Calculated properties

| compound | symmetry | case | theory | remark | result | measured |
|---|---|---|---|---|---|---|
| Pd4Zn2InSn | P4/mmm | - | r2SCAN | - | ρλ along the worst axis 10.0 ×10⁻¹⁶ Ω m² | - |
| MgCd4Se5 | I-4m2 | - | PBEsol | - | effective mass of electrons 0.08 m_0 | - |
| Cd₂Hg₃ZnS₆ | P3m1 | - | HSE06 | - | calculated widest band gap in the vicinity of the Fermi level 1.138 eV; calculated ε(lowest unoccupied) − ε(highest occupied) 1.138 eV | - |
| dizirconium silicide | I4/mcm | lithium at the silicon position, 1 out of 8 | r2SCAN | - | density of states N(E) averaged over approximately E_F ± 0.4 eV 0.656 states/eV per atom | - |
| Al₂TeSe₄ | I4/m | for T = 600 K | r2SCAN+rVV10 | - | median mean free path of heat carriers 26 nm; median group speed of heat-conducting phonon modes 2.0 km s⁻¹; median heat-carrier lifetime 11 ps | - |
| LiZrCu₄ | F-43m | +4.5% [110]/[001] shear strain | PBEsol | without LO-TO splitting | highest-frequency Γ mode without LO–TO splitting 380 cm⁻¹ | - |
| KSnAs | P6₃mc | for T = 300 K | r2SCAN+rVV10 | - | lattice thermal conductivity 3.4 W/m-K; k_L (no isotope scattering) 3.5 W/m-K; lattice contribution to the thermal conductivity with 100 nm grains 2.3 W/m-K; lattice thermal diffusivity α_L 2.7 mm²/s; constant-volume heat capacity 1.29 MJ/(m³ K); heat-capacity-weighted anharmonic linewidth-to-frequency ratio in percent 1.5 | - |
| PdPtAuSn | F-43m | - | r2SCAN | - | stiffness coefficient c11 169 GPa; stiffness coefficient c12 171 GPa; stiffness coefficient c44 52.6 GPa | - |
| La5CoPb3 | P63/mcm | - | r2SCAN | - | density of states at the Fermi level with spin-orbit coupling 0.55 per eV per atom | - |
| Ca₆Co₃ScO₁₂ | C2 | - | r2SCAN+U shifted to the HSE06 gap | - | b-axis refractive index at 589 nm 2.09; index of refraction at 589 nm for light polarized 34° from the c-axis 2.09; refractive index n at 37° from [100] (λ = 589 nm) 2.33 | - |
| F interstitial at the interface between TiN(111) and 4H-SiC(0001) | - | at a coverage of 0.76 × 10¹⁴ atoms cm⁻² | r2SCAN | the contact is strongly strained; the reference site may not be converged; an idealized interface; this method failed its lab check on Si and Ge | segregation energy E_seg referenced to 4H-SiC bulk (negative = favors interface) -1.54 eV; impurity segregation energy (interface minus bulk TiN) -1.32 eV | - |
| P-3m1 Ta2C(01-11) on Fm-3m GeTe(100) | - | - | r2SCAN+rVV10 | this method failed a lab check: work of separation | separation work 2.07 J m⁻² | - |
| ZrRhPtZn | I-4m2 | - | r2SCAN | - | unscreened free-electron (Drude) plasma energy 5.08 eV; minimum Drude plasma frequency over polarization directions 2.87 eV; lowest-energy plasmon 14.09 eV; solar absorptivity of the opaque material 43 %; daylight transmittance of a 10 nm film 20 %; bandwidth of hyperbolic dispersion 0.00 eV | - |
| I41/a SrWO4(112) on P-3m1 La2O3(0001) | - | - | r2SCAN+rVV10 | - | separation work 1.18 J m⁻²; shortest nearest-neighbor distance across the interface 2.16 Å; interface dipole (ID) 0.73 eV | - |
| Pa₃NpN₇ | Cmcm | - | r2SCAN | - | effective mass of electrons 3.30 m_0 | - |
| yttrium orthoniobate | I4₁/amd | +1.5% [100]/[001] shear strain | PBEsol | - | softest optical mode frequency at q = 0 (negative if unstable) 82.63 cm⁻¹; ε_∞ (isotropic average) 4.085; isotropically averaged refractive index n(λ → ∞) 2.021 | - |
| iron palladium | I4₁/amd | - | PET-OMat-S (machine-learned potential) | - | Voigt–Reuss–Hill shear modulus 43.00 GPa; Young's modulus (Voigt–Reuss–Hill average) 117.7 GPa; elastic tensor component C11 173.8 GPa; elastic tensor component C12 155.9 GPa; elastic tensor component C13 120.3 GPa; elastic tensor component C33 197.3 GPa | - |
| Hf₂ZrNi₄Bi₄ | I-42m | - | r2SCAN + SOC | The undoped crystal's own electrons and holes change the coefficient by 10 μV/K or more up to 10¹⁸ per cm³ at 600 K and up to 10²⁰ at 900 K, and the second set's often at heavier doping and lower temperature too. Those values, of which some even have their sign reversed, hang on the gap, and on giving electrons and holes the same relaxation time. HSE06 gives these bands a gap of 0.63 eV | thermoelectric power of the undoped crystal parallel to the a axis at 300 K 489 uV/K; thermoelectric power of the undoped crystal parallel to the a axis at 600 K 122 uV/K; thermoelectric power of the undoped crystal parallel to the a axis at 900 K -28 uV/K; intrinsic Seebeck coefficient along the c axis at 300 K -986 uV/K; intrinsic Seebeck coefficient along the c axis at 600 K -459 uV/K; intrinsic Seebeck coefficient along the c axis at 900 K -308 uV/K | - |
| C₂HK₅N₄ | P4/ncc | - | r2SCAN+rVV10 | - | average Bader charge of K 0.82 e; average Bader charge of C 1.55 e; average Bader charge of N -1.61 e; average Bader charge of H -0.76 e | - |
| delta′-strontium metasilicate | - | - | r2SCAN | - | optical permittivity ε_opt 2.83; lattice contribution to the static dielectric constant 6.16; refr. index 1.68; n_max − n_min 0.004; sub-bandgap reflectance 0.065; α_el 6.18 Å³ per formula unit | SrSiO3 (monoclinic): refractive index = 1.637 (at 589 nm, larger of two listed indices) |
| La₈MgCu₂ | C2/m | - | r2SCAN | - | principal EFG component V_zz at the Mg site -0.45 ×10²¹ V/m²; asymmetry parameter η of the Mg EFG tensor 0.56; Mg quadrupolar coupling magnitude 2.15 MHz; highest nuclear quadrupole resonance frequency of magnesium 0.611 MHz; principal EFG component V_zz at the Cu site -3.45 ×10²¹ V/m²; asymmetry parameter η of the Cu EFG tensor 0.49 | - |
| KTl₂BiBr₆ | R3 | - | r2SCAN+rVV10 | - | closest Bi–Br contact distance 2.86 Å; closest K–Br contact distance 3.14 Å; closest Tl–Br contact distance 3.29 Å | - |
| diaspore (AlO(OH)) | Pnma | - | revTPSS | - | volume per atom 7.5 Å^3/atom | volume = 7.37 Å³/atom (diffraction) |
| Ac₄AsS₃ | C2/m | - | r2SCAN | - | shear elastic modulus 39 GPa; Young's modulus 99 GPa | - |
| HfTi₂Cu₃ | P-3m1 | in the HfTi₂Zn₃ lattice | r2SCAN+D3(BJ) | - | calculated bandgap 0.00 eV | - |
| Ni₂GeP | Pbcm | - | r2SCAN | - | L* 81; CIE a* -2; colour coordinate b* 11; CIELAB chroma 11 | - |
| RbInZrF6 | P-31c | - | HSE06 | - | calculated lowest direct bandgap 3.27 eV; calculated E_g (with SOC) 3.26 eV | - |
| trinickel silicide | Pm-3m | uniaxial ε_[110] = +2%, ε_⊥ = 0 | r2SCAN | - | softest optical mode frequency at q = 0 (negative if unstable) 196.4 cm⁻¹ | - |
| RbCo₂SnCl₈ | R-3 | - | r2SCAN+U+rVV10 | - | closest Co–Cl contact distance 2.20 Å; closest Sn–Cl contact distance 2.62 Å; closest Rb–Cl contact distance 3.62 Å | - |
| Ta4NiP | P4/mcc | - | r2SCAN | - | real dielectric function ε_1(633 nm) 5.1; imaginary permittivity ε″ at 633 nm 29 | - |
| Ti5Sn2 | C2/m | - | r2SCAN | - | density of states at the Fermi level 0.73 per eV per atom | - |
| MgZn₂Al₆ | C2/m | - | r2SCAN | - | reflection dip wavelength λ_dip 700 nm; reflectance at the dip 80 % | - |